Computed values

formula  space group  system  functional  remark  result  experiment
orthorhombic Co2 Ni3 Pt1  Amm2, #38  -  EAM (force field)  without LO-TO splitting  highest Γ-point phonon frequency 304 cm⁻¹  -
tetragonal La2 P1 Pd4 Si3  P4mm, #99  -  r²SCAN  -  number of 5d electrons per lanthanum atom in filled states 2.2; centre of gravity of the occupied La 5d states with respect to the Fermi energy -2.73 eV; number of 4f electrons per lanthanum atom in filled states 0.2; centre of gravity of the occupied La 4f states with respect to the Fermi energy -2.29 eV; number of 4d electrons per palladium atom in filled states 9.2; centre of gravity of the occupied Pd 4d states with respect to the Fermi energy -3.59 eV  -
T′-La2CuO4  I4/mmm  -  r2SCAN+U  -  ρ_calc 6.67 g cm⁻³; E_compound − E_competing phases -19 meV atom⁻¹  La2CuO4 (Cmce): density 7.03 g/cm³ (single crystal, annealed in N2)
rhombohedral ordered Sn0.2Ge0.2Si0.6  R3m, #160  -  r2SCAN+rVV10  -  mean atomic volume 23 Å^3/atom  -
orthorhombic ordered CdS0.25Se0.75  Pmn2_1, #31  under an applied pressure of 4.5 GPa  HSE  -  minimum optical phonon frequency ω_min at the Γ point (imaginary modes negative) 28.06 cm⁻¹  -
monoclinic Ca2 Co1 O4  P2_1/c, #14  -  HSE  -  calculated Eg 3.1 eV  -
Ag4Au2Bi3  C2/m  -  r²SCAN  -  DOS at EF 0.37 per eV per atom  -
Sr2Pd4As3  I-4m2  -  r²SCAN  -  closest Pd–As contact distance 2.42 angstrom; closest Sr–As contact distance 3.26 angstrom  -
orthorhombic Al2 Co1 O8 Se1  Cmmm, #65  -  LAK  doubtful: it includes the strain energy of another functional's geometry  formation energy per atom -1.9 eV per atom  -
monoclinic Fr1 Te8 V5  C2/m, #12  -  r2SCAN+rVV10  -  magnitude of the V spin magnetic moment with spin-orbit coupling 2.09 μ_B; magnitude of the Te spin magnetic moment with spin-orbit coupling 0.14 μ_B; total spin moment M_spin with spin–orbit coupling (SOC) 10.26 μB per formula unit  -
monoclinic Ag2 Ba8 Rh1  C2/m, #12  -  r2SCAN+rVV10  -  ρλ along the worst axis 75.0 ×10⁻¹⁶ Ω m²; degree of spin polarization of the current 10 %  -
trigonal Ir1 O6 Po1 Rb1 (11-20)  P312, #149  5.5 Å slab  mBEEF  -  total magnetic moment per atom 0.0 μ_B/atom  -
AlVO4  I-4  -  r²SCAN  without LO-TO splitting  highest Γ-point phonon frequency 1043 cm⁻¹  -
tetragonal Al1 Cr2 Mn3  P4/mmm, #123  biaxial ε∥ = +1.5%, (100) plane  GGA-PBEsol  -  mean atomic volume 11 Å^3/atom  -
tetragonal Ni1 Zn4  I4/m, #87  -  r²SCAN  -  Vzz(Ni) 0.24 ×10²¹ V/m²; Ni quadrupolar asymmetry parameter ηQ 0.00; magnitude of the Ni quadrupole coupling constant 0.947 MHz; highest-frequency Ni NQR line 0.473 MHz; Vzz(Zn) 2.80 ×10²¹ V/m²; Zn quadrupolar asymmetry parameter ηQ 0.85  -
monoclinic B1 Ca1 H1 O3  P2_1, #4  -  r²SCAN  -  Vzz(Ca) 2.58 ×10²¹ V/m²; Ca quadrupolar asymmetry parameter ηQ 0.17; magnitude of the Ca quadrupole coupling constant 2.54 MHz; highest-frequency Ca NQR line 0.543 MHz; Vzz(H) 3.65 ×10²¹ V/m²; H quadrupolar asymmetry parameter ηQ 0.11  -
orthorhombic Ga1 Ge1 Sc1  Cmcm, #63  -  GGA-PBEsol  -  density of electronic states g(E) within roughly 0.2 eV on either side of the Fermi level 0.370 states/eV per atom; Hill shear modulus 40.59 GPa; aggregate Young's modulus Y (VRH) 105.5 GPa; Voigt-Reuss-Hill Poisson ratio ν_VRH 0.300; longitudinal wave velocity of the polycrystalline aggregate 4.922 km/s; polycrystalline shear wave velocity 2.631 km/s  -
tetragonal Co1 Ge4 Pt3 Y2  P-4m2, #115  -  r²SCAN  metallic, and in good metals electrons carry most of the heat  K/G 3.62; longitudinal elastic wave velocity (vl) 4.29 km/s; sound velocity vT (shear mode) 1.93 km/s; Debye sound velocity vD 2.17 km/s; Debye temperature TD 247 K; minimum lattice thermal conductivity κ_min 0.66 W/mK  -
NaScCl4  Pbcn  -  r2SCAN+rVV10  -  mean atomic volume 25 Å^3/atom  volume 25.52 Å³/atom (diffraction)
Ti2Fe2RhPdAl2  P-4m2  -  r²SCAN  doubtful  formation energy per atom -0.6 eV per atom  -
orthorhombic Ga  Cmcm, #63  -  r²SCAN  -  density of electronic states g(E) within roughly 0.2 eV on either side of the Fermi level 0.322 states/eV per atom; average Fermi velocity 14.16 10⁵ m/s  -
orthorhombic Ca2 O4 Ru1  Cmce, #64  under an applied pressure of 8 GPa  DFT-LDA  -  density of electronic states g(E) within roughly 0.4 eV on either side of the Fermi level 0.484 states/eV per atom; electron spin polarization in an energy window around EF -5.35 %; maximum atom-resolved spin moment 0.534 μ_B  Ca2 O4 Ru1 (S-Pbca (insulating)) at ambient pressure: ordered moment 1.3 μB (for Ru, neutron powder diffraction)
Heusler LiPd2Ge  -  -  rVV10  -  formation energy per atom -0.6 eV per atom  -
Sb3AlN3P  P3m1  -  MACE-MPA-0 (machine-learned potential)  without LO-TO splitting  highest Γ-point phonon frequency 564 cm⁻¹  -